Simulation summary

Calculations on P6/mmm YB2(11-20) on Pm-3m ScAl3(100) with r2SCAN+rVV10 yield an interfacial work of separation of 2.65 J m-2, a shortest interatomic distance across the interface of 2.21 Å and a contact potential of -1.41 eV.
Calculations on maldonite (BiAu<sub>2</sub>) with r2SCAN meta-GGA (remark: metallic, and in good metals electrons carry most of the heat) yield an electron thermal conductivity k<sub>e</sub> at 300 K (WF law) of 11 W m⁻¹ K⁻¹, a ratio of bulk to shear moduli (K/G) of 4.83, a longitudinal sound velocity of 3.02 km s⁻¹, a transverse acoustic velocity of 1.22 km s⁻¹, a v<sub>m</sub> of 1.38 km s⁻¹, a Debye temperature θ<sub>D</sub> of 148 K and a κ<sub>L</sub>,min of 0.39 W m⁻¹ K⁻¹. Experimentally, it has a Debye temperature of 153 K (cubic Laves phase, single crystal, calorimetric, low-temperature heat capacity).
Calculations on Tl(0001) on thortveitite-type Sc<sub>2</sub>Si<sub>2</sub>O<sub>7</sub>(110) with r2SCAN+rVV10 yield a vertical distance across the interface of 2.70 Å.
With r2SCAN meta-GGA, we obtain for Cd<sub>6</sub>S<sub>4</sub>SeTe (P3m1) (remark: without LO-TO splitting) a highest phonon wavenumber at q = 0 (without LO–TO splitting) of 290 1/cm.
Calculations on Na2Eu2Ti3O10 (I4/mmm) with r2SCAN meta-GGA yield an intensity reflection coefficient at 450 nm of 15 %, an intensity reflection coefficient at 550 nm of 12 %, an intensity reflection coefficient at 633 nm of 11 % and an intensity reflection coefficient at 650 nm of 11 %.
Calculations on AgCu2Al (Pm) (-1.2% uniaxial strain along [010]) with EAM (force field) yield a total energy per atom referenced to zero strain of 0.637 meV/atom and a uniaxial tensile stress (negative in compression) of -1.177 GPa.
Calculations on the (11-20) face of InBiF<sub>6</sub> (R-3) (11.7 Å thick) with DFT-LDA yield a calculated electronic band gap of 3.9 eV.
With HSE06 hybrid DFT, we obtain for Al<sub>5</sub>As<sub>4</sub>Bi (I-4) a calculated electronic band gap of 1.9 eV.
With r2SCAN meta-GGA, we obtain for tetragonal double perovskite GaSr<sub>2</sub>SbO<sub>6</sub> a ρ of 6.30 g/cc, a signed distance to the hull of all other phases (positive above) of -13 meV/atom and a cohesive energy of 5.07 eV/atom. Measurements on it find a density of 6.22 g/cm³ (tetragonal).
Calculations on AuMgF<sub>5</sub> (P-1) with HSE06 hybrid DFT yield a calculated electronic band gap of 4.5 eV.
Calculations on the (10-10) face of AuBaAs (P6<sub>3</sub>/mmc) (terminated by AuAs over 2 Ba) with r2SCAN+rVV10 yield a work function Φ of 4.5 eV.
With r2SCAN+rVV10, we obtain for ErTbSe<sub>2</sub>Br<sub>2</sub> (Pmm2) an in-plane m<sub>e</sub>* of 0.99 m_e, a m<sub>e</sub>* (DOS) of 1.6 m_e, an electron effective density of states (Nc) at 300 K of 4.9e+19 cm⁻³, a ΔE to next CB of 0.10 eV, an effective mass of holes of 0.77 m_e and an in-plane hole mass of 0.52 m_e.
With r2SCAN meta-GGA, we obtain for CuEuOSe (P4/nmm) a bulk elastic modulus of 60 GPa.
With r2SCAN+U, we obtain for Co<sub>2</sub>La<sub>2</sub>O<sub>7</sub> (I-4) an ab-plane hole mass of 6.2 m_e and a hole effective mass along [001] of 5.5 m_e.
Calculations on the (110) face of CdCu<sub>2</sub>SiTeS<sub>3</sub> (Cm) (terminated by a half layer of Cd over S, from the bulk band edges) with r2SCAN meta-GGA yield a surface electron affinity of 4.2 eV.
Calculations on Ag2CuSn2 (Fmmm) with r2SCAN+D3(BJ) yield a cell volume per atom of 20 A^3/atom.
Calculations on CuPt-ordered GaAlAs2 (R3m) with r2SCAN meta-GGA yield a single-axis rms displacement u<sub>rms</sub> (Ga, 0 K) of 0.043 Å, a single-axis rms displacement u<sub>rms</sub> (Al, 0 K) of 0.051 Å and a single-axis rms displacement u<sub>rms</sub> (As, 0 K) of 0.040 Å.
With r2SCAN+rVV10, we obtain for USr<sub>2</sub>Cs<sub>3</sub>Te<sub>6</sub> (C2/m) a single-axis rms displacement u<sub>rms</sub> (Cs, 298 K) of 0.160 Å, a single-axis rms displacement u<sub>rms</sub> (Sr, 298 K) of 0.125 Å, a single-axis rms displacement u<sub>rms</sub> (U, 298 K) of 0.102 Å and a single-axis rms displacement u<sub>rms</sub> (Te, 298 K) of 0.124 Å.
Calculations on NpOF4 (I4/m) with r2SCAN+rVV10 shifted to the HSE06 gap yield an ordinary-ray index of refraction at a wavelength of 589 nm of 1.80 and an index of refraction along c at a wavelength of 589 nm of 2.16.
With r2SCAN meta-GGA, we obtain for Cr<sub>4</sub>Mo<sub>3</sub> (I4/mmm) a minimum Mo–Cr interatomic distance of 2.62 Å and a d<sub>NN</sub>(Cr–Cr) of 2.63 Å.
With r2SCAN+rVV10 with HSE06 band edges, we obtain for the point defect V<sub>Se</sub> in ordered In<sub>0.25</sub>Ga<sub>0.75</sub>Se (P6<sub>3</sub>mc) (2b position, (x, y, z) = (1/3, 2/3, 0.46), growth chemical potentials giving the defect its lowest E<sub>form</sub>) (remark: further charges may be stable) an E<sub>form</sub> (E<sub>F</sub> at midgap) of 0.42 eV.
Calculations on MgScCrS4 (Imma) with HSE06 hybrid DFT yield a calculated electronic band gap of 2.5 eV.
With r2SCAN meta-GGA, we obtain for ZnCuIrTi (F-43m) a reflectance dip wavelength of 400 nm and a R<sub>min</sub> at the reflectivity dip of 47 %.
Calculations on GaFeTa<sub>4</sub> (P4/mcc) with r2SCAN, for the best-conducting or the mean polarisation (remark: above a zero of ε1 at 0.40 eV that is too damped to count) yield a lowest plasmon energy (best-conducting or mean polarization) of 20.28 eV.